Computed values

r²SCAN+rVV10 run on Ti2CAs (space group R-3m, rhombohedral), manganese incorporated on the titanium sublattice (MnTi), 1 of 14 replaced finished: substitution energy E_sub = 2.40 eV
GGA-PBEsol run on ordered Sn0.4Ge0.2Si0.4 (space group R-3m, rhombohedral) finished: volume per atom = 25.9 Å3/atom
r²SCAN run on strontium silver arsenide SrAgAs (space group P63/mmc, hexagonal), for T = 300 K finished: upper cut-off frequency enclosing 50% of the integrated spectral thermal conductivity κ(ω) for 100 nm grains = 58 cm^-1, upper cut-off frequency enclosing 90% of the integrated spectral thermal conductivity κ(ω) for 100 nm grains = 105 cm^-1
r²SCAN run on intermetallic BaPtZn2 (space group Cmcm, orthorhombic) finished: Ba 5d PDOS at E_F (states/eV/Ba atom) = 0.66, Pt 5d PDOS at E_F (states/eV/Pt atom) = 0.16, Zn 3d PDOS at E_F (states/eV/Zn atom) = 0.008
r²SCAN+rVV10 run on lanthanum tin selenide La2SnSe (space group I41/amd, tetragonal), (101) facet finished: surface energy σ = 0.94 J/m^2
HSE06 run on B-tantalum pentoxide, under biaxial strain of -1.5% in the (001) plane, other dimensions fixed finished: calculated direct gap E_g,dir = 5.089 eV [lab value: unstrained Ta2O5 (Amm2): band gap = 4.0 eV (powder, diffuse reflectance)]
r²SCAN run on intermetallic BaRhZn (space group P4/nmm, tetragonal) finished: number of 5p electrons per barium atom in filled states = 6.0, band center ε_5p − E_F of occupied Ba states = -13.98 eV, number of 4d electrons per rhodium atom in filled states = 8.9, band center ε_4d − E_F of occupied Rh states = -1.95 eV, number of 3d electrons per zinc atom in filled states = 10, band center ε_3d − E_F of occupied Zn states = -6.98 eV
r²SCAN run on Ti4NbFe (space group C2/m) finished: Curie–Weiss θ = 68 K
r²SCAN run on Ta2VRu5 (space group Pbam) finished: plasma energy = 3.27 eV, rms Fermi velocity ⟨v_F²⟩^(1/2) = 4.14 ×10⁵ m/s, resistivity–mean free path product (ρλ) = 20.6 ×10⁻¹⁶ Ω m², lowest free-carrier plasma energy = 2.73 eV, largest intraband plasma frequency = 3.51 eV, ρλ product along the best axis = 17.9 ×10⁻¹⁶ Ω m²
r²SCAN run on sodium silver gold fluoride Na3Ag2AuF6 (space group C2/m, monoclinic), (001)-plane biaxial strain: -1.6% (remark: without LO-TO splitting) finished: maximum zone-center phonon frequency (no LO-TO splitting) = 516 cm^-1
r²SCAN run on potassium lead cadmium oxide K2PbCdO4 (space group P2/m, monoclinic) finished: electron DOS mass m_de = 0.38 m_0, conduction band effective density of states N_c at room temperature = 5.9e+18 per cm³, energy separation to the next conduction band = 3.78 eV, hole effective mass m_p* = 2.1 m_0, m*_DOS,h = 2.8 m_0, 300 K effective density of valence-band states N_V = 1.2e+20 per cm³
r²SCAN with HSE06 band edges run on alpha-Al2O3 (space group R-3c), La on Al's site, in the growth that favours it most finished: defect formation energy of the +1 charge state for E_F at the valence band edge = 3.45 eV, defect formation energy of the 0 charge state for E_F at the valence band edge = 4.95 eV
r²SCAN run on lanthanum vanadium arsenide LaVAs3 (space group Pbcm, orthorhombic) finished: zz component of the La electric-field-gradient tensor in its principal axis system = -6.23 ×10²¹ V/m², asymmetry parameter of the electric field gradient at La = 0.38, modulus of the lanthanum nuclear quadrupole coupling e²Qq/h = 31.0 MHz, highest-frequency La NQR line = 6.55 MHz, zz component of the V electric-field-gradient tensor in its principal axis system = -1.87 ×10²¹ V/m², asymmetry parameter of the electric field gradient at V = 0.01
r²SCAN run on Sc2GeTe4 (space group R-3m, rhombohedral) finished: splitting between the lowest and next conduction bands at the conduction band minimum = 0.05 eV, smallest separation ΔE_min to the next band for near-edge hole states = 0.48 eV, minimum eigenvalue of the hole effective-mass tensor = 0.41 m_0, largest principal effective mass of holes = 0.57 m_0, abs(E_v↑ − E_v↓) = 0.00 eV, splitting between the top two valence bands at the VBM = 0.65 eV
r²SCAN run on Ca4AsP2 (space group I-42d, tetragonal) finished: resistivity–mean free path product along the worst axis = 31.1 ×10⁻¹⁶ Ω m²
r²SCAN + SOC run on strontium yttrium sulfide SrY2S4 (space group Cmcm, orthorhombic), CB electrons finished: thermopower S with 1e+18 carriers/cm³ at 600 K = -533 uV/K, thermopower S with 1e+19 carriers/cm³ at 600 K = -336 uV/K, thermopower S with 1e+20 carriers/cm³ at 600 K = -154 uV/K, thermopower S with 1e+21 carriers/cm³ at 600 K = -40 uV/K
r²SCAN run on intermetallic TiRh6Ga (space group P4/mmm, tetragonal) finished: number of 3d electrons per titanium atom in filled states = 2.7, band center ε_3d − E_F of occupied Ti states = -2.32 eV, number of 4d electrons per rhodium atom in filled states = 8.2, band center ε_4d − E_F of occupied Rh states = -2.72 eV, number of 4s electrons per gallium atom in filled states = 1.2, band center ε_4s − E_F of occupied Ga states = -7.08 eV
HSE06 run on Ba4Sr3CaTe8 (space group R-3m) (remark: doubtful: it includes the strain energy of another functional's geometry) finished: ΔE_mix vs. R-3m BaSrTe2 and R-3m BaCaTe2 = 3.473 meV atom⁻¹
r²SCAN run on In4GeS4 (space group Pa-3, cubic), for T = 600 K finished: upper cut-off frequency enclosing 50% of the integrated spectral thermal conductivity κ(ω) for 100 nm grains = 27 cm^-1, upper cut-off frequency enclosing 90% of the integrated spectral thermal conductivity κ(ω) for 100 nm grains = 67 cm^-1
r²SCAN run on neodymium scandate (space group Pnma, orthorhombic), for T = 300 K finished: median phonon mean free path for heat conduction = 71 nm, median group speed of heat-conducting phonon modes = 3.2 km s⁻¹, median heat-carrier lifetime = 19 ps
r²SCAN+U run on rubidium strontium uranium chloride RbSrUCl6 (space group P-31c, trigonal) finished: U local moment = 2.72 μB
r²SCAN run on calcium rhodium gallium germanide Ca2Rh4GaGe3 (space group P-4m2, tetragonal) finished: modulus of the gallium nuclear quadrupole coupling e²Qq/h = 9.50 MHz, highest-frequency Ga NQR line = 4.75 MHz
r²SCAN run on LaSbO4 (space group I41/a) finished: mean Bader atomic volume of lanthanum = 17.6 Å³, mean Bader atomic volume of antimony = 11.0 Å³, mean Bader atomic volume of oxygen = 14.4 Å³
r²SCAN run on GaZr5S8 (space group C2/m) (remark: metallic, and in good metals electrons carry most of the heat) finished: Pugh's ductility index (B/G) = 1.86, longitudinal acoustic velocity = 4.67 km s⁻¹, transverse speed of sound = 2.61 km s⁻¹, v_m = 2.91 km s⁻¹, Θ_D = 309 K, minimum lattice thermal conductivity κ_min = 0.70 W/m·K